Simulation summary

* tetragonal KLiSe [P4/nmm, #129]: LDA lowest optical phonon at the zone centre (negative if imaginary) 94.10 cm⁻¹
* purple plague (AuAl2) [Fm-3m], +1.6% biaxial strain in the (110) plane: r²SCAN lowest optical phonon at the zone centre (negative if imaginary) 218.4 cm⁻¹, electron-phonon coupling constant λ 0.361, electrons' mean free path at 300 K 17.77 nm
* InGaPAs [P3m1]: GGA-PBEsol lowest optical phonon at the zone centre (negative if imaginary) 52.15 cm⁻¹, mean lattice thermal conductivity at 300 K 27.53 W/(m K), lattice thermal conductivity across the c axis at 300 K 29.25 W/(m K), lattice thermal conductivity along the c axis at 300 K 24.10 W/(m K), mean lattice thermal conductivity at 300 K with a single isotope of each element 27.84 W/(m K)
* hexagonal WVN₂ [P6̄m2, #187]: r²SCAN lowest optical phonon at the zone centre (negative if imaginary) 210.2 cm⁻¹, resistivity from phonons at 300 K (in the basal plane) 17.97 μΩ cm, resistivity from phonons at 300 K (along c) 14.31 μΩ cm, electron-phonon coupling constant λ 0.529, electrons' mean free path at 300 K 5.436 nm
* tetragonal IrCuAl₂ [P4/mmm, #123]: r²SCAN lowest optical phonon at the zone centre (negative if imaginary) 123.6 cm⁻¹, resistivity from phonons at 300 K (in the basal plane) 11.28 μΩ cm, resistivity from phonons at 300 K (along c) 9.434 μΩ cm, electrons' mean free path at 300 K 18.97 nm
* L12 ZrIr₃ [Pm3̄m, #221]: LDA lowest optical phonon at the zone centre (negative if imaginary) 144.7 cm⁻¹
* rhombohedral ordered Ga₀.₅Al₀.₅Sb [R3̄m, #166]: GGA-PBEsol lowest optical phonon at the zone centre (negative if imaginary) 80.18 cm⁻¹
* cubic Lu₃InP [Pm3̄m, #221]: PET-OMAD-S (machine-learned potential) lowest optical phonon at the zone centre (negative if imaginary) 40.37 cm⁻¹
* trigonal TiMoC [P3m1, #156]: r²SCAN lowest optical phonon at the zone centre (negative if imaginary) 175.0 cm⁻¹
* R8 Si [R-3], +1% uniaxial strain along [0001]: PET-OMAD-S (machine-learned potential) lowest optical phonon at the zone centre (negative if imaginary) 95.02 cm⁻¹
* zinc-blende BP [F-43m], -3% biaxial strain in the (111) plane: GGA-PBEsol lowest optical phonon at the zone centre (negative if imaginary) 834.8 cm⁻¹, mean lattice thermal conductivity at 300 K 656.9 W/(m K), lattice thermal conductivity across the c axis at 300 K 675.5 W/(m K), lattice thermal conductivity along the c axis at 300 K 619.7 W/(m K), mean lattice thermal conductivity at 300 K with a single isotope of each element 764.2 W/(m K); vs lab value: unstrained BP (F-43m): thermal conductivity 350 W/(m K) (300 K); unstrained BP (zincblende, F-43m): thermal conductivity 4.6 W/(cm K)
* GaScN2 [R3m]: CHGNet 0.3.0 (machine-learned potential) lowest optical phonon at the zone centre (negative if imaginary) 100.2 cm⁻¹
* orthorhombic Be₃ZnO₄ [Amm2, #38]: GGA-PBEsol lowest optical phonon at the zone centre (negative if imaginary) 103.9 cm⁻¹, mean electronic relative permittivity 3.358
* trigonal Ta₃TiC₂ [P3m1, #156]: PET-OMat-S (machine-learned potential) lowest optical phonon at the zone centre (negative if imaginary) 55.31 cm⁻¹
* half-Heusler LiAlSi, biaxial ε_∥ = +1%, (110) plane: LDA lowest optical phonon at the zone centre (negative if imaginary) 354.7 cm⁻¹
* TiMo2 [I4/mmm], on the lattice of WMo2: r²SCAN lowest optical phonon at the zone centre (negative if imaginary) 220.5 cm⁻¹
* InPd [P-6m2]: GGA-PBEsol lowest optical phonon at the zone centre (negative if imaginary) 120.5 cm⁻¹
* cubic potassium metatantalate, biaxial ε_∥ = +2%, (001) plane: GGA-PBEsol lowest optical phonon at the zone centre (negative if imaginary) -173.4 cm⁻¹
* SnGeSi4 [I-4m2]: PET-OMAD-S (machine-learned potential) lowest optical phonon at the zone centre (negative if imaginary) 70.56 cm⁻¹, mean lattice thermal conductivity at 300 K 27.08 W/(m K), lattice thermal conductivity across the c axis at 300 K 31.57 W/(m K), mean lattice thermal conductivity at 300 K with a single isotope of each element 29.75 W/(m K)
* monoclinic NbMo [P2₁/m, #11]: GGA-PBEsol lowest optical phonon at the zone centre (negative if imaginary) 182.6 cm⁻¹, electron-phonon coupling constant λ 0.315, electrons' mean free path at 300 K 13.58 nm
* rhombohedral RuMo [R3̄m, #166]: MACE-MPA-0 (machine-learned potential) lowest optical phonon at the zone centre (negative if imaginary) 19.24 cm⁻¹
* rock-salt RbF [Fm-3m], -1% biaxial strain in the (110) plane: PET-MAD-S 1.6 (machine-learned potential) lowest optical phonon at the zone centre (negative if imaginary) 156.7 cm⁻¹
* rhombohedral magnesium diiodide (MgI₂) [R3̄m, #166], biaxial ε_∥ = -0.8%, (0001) plane: PBE+D4 lowest optical phonon at the zone centre (negative if imaginary) 64.94 cm⁻¹
* rhombohedral CaGeN₂ [R3̄m, #166]: PET-MAD-S 1.6 (machine-learned potential) lowest optical phonon at the zone centre (negative if imaginary) 151.3 cm⁻¹
* tetragonal lanthanum oxide chloride (LaOCl) [P4/nmm, #129], 3 GPa: GGA-PBEsol lowest optical phonon at the zone centre (negative if imaginary) 124.0 cm⁻¹, mean lattice thermal conductivity at 300 K 7.440 W/(m K), lattice thermal conductivity across the c axis at 300 K 9.393 W/(m K), lattice thermal conductivity along the c axis at 300 K 3.536 W/(m K), mean lattice thermal conductivity at 300 K with a single isotope of each element 7.539 W/(m K)
* trigonal Hg₂ZnS₃ [P3m1, #156]: SevenNet-0 (machine-learned potential) lowest optical phonon at the zone centre (negative if imaginary) 24.30 cm⁻¹
* tetragonal MoGeSi [P4/nmm, #129]: PET-OMat-S (machine-learned potential) lowest optical phonon at the zone centre (negative if imaginary) 147.2 cm⁻¹
* TiS2 [P-3m1], +1.5% biaxial strain in the (0001) plane: PBE+D3(BJ) lowest optical phonon at the zone centre (negative if imaginary) 150.2 cm⁻¹
* rhombohedral HfTaVC₂ [R3m, #160]: GGA-PBEsol lowest optical phonon at the zone centre (negative if imaginary) 84.72 cm⁻¹, resistivity from phonons at 300 K (in the basal plane) 48.88 μΩ cm, resistivity from phonons at 300 K (along c) 52.60 μΩ cm, electron-phonon coupling constant λ 1.041, electrons' mean free path at 300 K 6.959 nm
* rhombohedral KScO₂ [R3̄m, #166]: GGA-PBEsol lowest optical phonon at the zone centre (negative if imaginary) 126.7 cm⁻¹, mean lattice thermal conductivity at 300 K 9.099 W/(m K), lattice thermal conductivity across the c axis at 300 K 10.35 W/(m K), lattice thermal conductivity along the c axis at 300 K 6.605 W/(m K), mean lattice thermal conductivity at 300 K with a single isotope of each element 9.168 W/(m K)
* orthorhombic hafnium germanate (HfGeO₄) [Cmmm, #65], +2% biaxial strain parallel to (001), zero out-of-plane strain: LDA lowest optical phonon at the zone centre (negative if imaginary) 142.6 cm⁻¹, mean electronic relative permittivity 4.732, long-wavelength refractive index (mean over directions) 2.175
* fluorite-type CoSi2 [Fm-3m], at 5 GPa: MACE-MPA-0 (machine-learned potential) lowest optical phonon at the zone centre (negative if imaginary) 328.2 cm⁻¹